DFT results

Compound; Symmetry; Case; Theory; Theoretical band gap [eV]; measured
cubic F6 Sc1 W1; Fm-3m; -; HSE06; 3.10; -
orthorhombic Ba1 Cu2 S2; Pnma; -; PBE; 0.90; band gap 2.3 eV (α)
c-BN; -; (001) plane strained biaxially by +3%; GW (G0W0 from PBE); 5.23; unstrained BN (cubic, F-43m): band gap 6.4 eV
hexagonal Be4 F9 K1; P-6c2; -; r2SCAN0; 11.05; -
trigonal Li1 O12 Sb4 Tl3; P3; -; r²SCAN; 2.80; -
orthorhombic O6 Sr1 Ta2; Pnma; -; HSE06; 4.91; band gap 4.4 eV (orthorhombic)
NaCaYCdF8; I-4m2; -; HSE06; 7.48; -
orthorhombic Ca2 La1 Ru1; Pnma; -; r²SCAN; 0.00; -
cubic Br6 Hg2 Na1 Ta1; Fm-3m; -; HSE06; 1.29; -
trigonal Be1 S2 Se1 Zn2; P3m1; (0001) plane strained biaxially by +1.5%; PBEsol; 1.93; -
hexagonal Si1 Sn1; P-6m2; (0001) plane strained biaxially by -1.6%; PBE0; 1.34; -
tetragonal Cu1 In2 K1 S4; I-4m2; -; r²SCAN; 0.68; -
cubic SrF2; Fm-3m; -2.4% biaxial strain in the (001) plane; LDA; 6.91; -
cubic LuH2; -; -; PBE; 0.00; band gap 0 eV (a metal, no gap)
rhombohedral C2 Ta1 V1; R-3m; -; r2SCAN+rVV10; 0.00; -
MgAl2O4 spinel; Fd-3m; at 3 gigapascals; HSE06@PBE; 7.22; -
tetragonal As1 Te1 U1; I4/mmm; -; r²SCAN; 0.00; band gap 0 eV (UGeTe type, metallic, no gap)
tetragonal Cd3 Co1 O5; P4/nmm; -; r2SCAN+U; 1.09; -
monoclinic Cd1 Hg2 Mg2 S2 Te3(010) surface; Cm; 8.7 Å slab; PBE; 1.69; -
double perovskite Ba2ScNbO6; -; -; LDA; 2.75; -
trigonal Be2 Ca1 N2; P-3m1; -; HSE06; 3.08; -
cubic B3 In1 P4; P-43m; -; BLYP; 0.28; -
tetragonal K1 P1 S4 Zn1; I-4; -; HSE06; 3.70; -
trigonal Ca1 Mn2 P2; P-3m1; -; HSE06+D3; 0.87; -
antifluorite Li2Te; Fm-3m; at 1.5 gigapascals; GW (G0W0 from PBE); 3.54; -
Hf1 O4 Zr1(010) surface; Pmmn; 5.4 Å slab; HSE06@PBE; 4.33; -
hexagonal N4 Nb3 V1; P-6m2; -; WC; 0.00; -
L12 ScAl3; -; at the lattice parameters of ScGa3; LAK; 0.00; -
trigonal Cd1 O2 Zn1; P3m1; (0001) plane strained biaxially by +4.5%; HSE06; 1.49; -
K2AuAs; Cmcm; -; r²SCAN; 1.23; -
K2SbO2(PO4); Pnma; -; HSE06; 4.70; -
hexagonal La1 Mn2 Pt3; P6/mmm; -; r²SCAN; 0.00; -